Simulation summary

At the r²SCAN level, HZO [I4₁/a] shows an absolute value of eQV_zz/h at the zirconium nucleus of 26.0 MHz, a Zr NQR frequency ν_NQR (highest line) of 7.80 MHz, an EFG tensor eigenvalue Vzz for O of 0.86 ×10²¹ V/m², an electric field gradient asymmetry η at the oxygen nucleus of 0.15, an absolute value of eQV_zz/h at the oxygen nucleus of 0.534 MHz and an O NQR frequency ν_NQR (highest line) of 0.160 MHz.

At the r2SCAN+rVV10 with HSE06 band edges level, Fddd TiSi2(001) on Fm-3m Rb2PbCl6(111) (remark: this method failed a lab check: a barrier's change between two metals on one substrate) shows an n-type SBH of -0.40 eV and a p-type SBH of 2.68 eV.

According to r2SCAN+rVV10, orthorhombic Cs₂Te₅ [Cmcm] (at 300 K) has a frequency at 50% cumulative lattice thermal conductivity for 100 nm grains of 27 1/cm and a frequency at 90% cumulative lattice thermal conductivity for 100 nm grains of 69 1/cm.

Measurements on K3Au3Sb2 (R-3m) find a volume of 29.83 Å³/atom (diffraction). According to PBEsol, K3Au3Sb2 [R-3m] has a mean atomic volume of 29.3 A^3/atom.

According to r2SCAN+rVV10, CN5S5O3F [P-1] has a shortest C–O bond length of 1.22 Å, a shortest C–N bond length of 1.34 Å, a shortest S–O bond length of 1.43 Å, a shortest N–S bond length of 1.55 Å and a shortest S–F bond length of 1.60 Å.

According to r2SCAN with HSE06's shift, amorphous tin gallium zinc oxide (Ga/(Sn+Ga+Zn) = 0.38, Zn/(Sn+Ga+Zn) = 0.09) (remark: a learned potential made the glass) has a calculated Tauc gap of 2.370 eV and an index of refraction at 633 nm of 2.037.

According to r²SCAN, the (11-20) surface of BiScS3 [R3c] has a surface formation energy of 0.61 J m-2.

At the r2SCAN+U level, monoclinic YVSbO₆ [Cc] shows a net magnetization of 0.11 μB per atom.

According to r²SCAN, YCuZn2 [Cmcm] has a real relative permittivity (n² − k²) at 633 nm of -2.5 and an Im(ε) at 633 nm of 22.

According to r²SCAN, orthorhombic TiMn₂Ir₃ [Cmmm] has a N(EF) of 0.35 per eV per atom.

At the r2SCAN with HSE06 band edges level, V on Mg's site in MgGa2SiN4 [I-42m] shows a ZPL position for electron capture by a center of charge +2 of 2.74 eV, a dFC (electron capture, initial charge state +2) of 0.60 eV, an average phonon energy for electron capture in charge state +2 of 83 meV, a lower bound on the Huang–Rhys factor S for electron capture in charge state +2 of 7.2, a classical CC-diagram barrier to nonradiative electron trapping by a defect of charge +2 of 1.90 eV and a PL peak position for radiative electron capture by the +2 charge state of 2.14 eV.

According to HSE06, a statistically disordered mixed crystal of GeSe₀.₇₅S₀.₂₅ [Pnma] has a conduction band edge near k = (0, 0.36, 0) relative to the VBM of 1.49 eV, a conduction band edge near k = (0, 0.48, 0.09) relative to the VBM of 1.53 eV and a conduction band edge near k = (0, 0.38, 0.22) relative to the VBM of 1.54 eV.

According to r²SCAN, CeRu4P12 [Im-3] has an electron DOS effective mass of 11 m0, an effective conduction band density of states (300 K) of 8.8e+20 per cm³, an energy difference from the first conduction band to the next with the same spin of 0.00 eV, a hole effective mass mp* of 0.83 m0, a hole DOS effective mass of 1.0 m0 and a valence-band effective DOS at 300 K of 2.6e+19 per cm³.

According to HSE06, tetragonal Ba₄TaAs₄ [P4₂/nmc] has a calculated energy band gap of 0.00 eV.

At the r²SCAN level, HfNiRhIr [Pmmm] shows an EFG tensor eigenvalue Vzz for Ni of 0.80 ×10²¹ V/m².

According to r2SCAN+rVV10, trigonal CsCaDyBr₆ [P3̄1c] (remark: 4f levels left out) has an E_hull of 31 meV atom⁻¹ and a theoretical density of 3.74 g/cm³.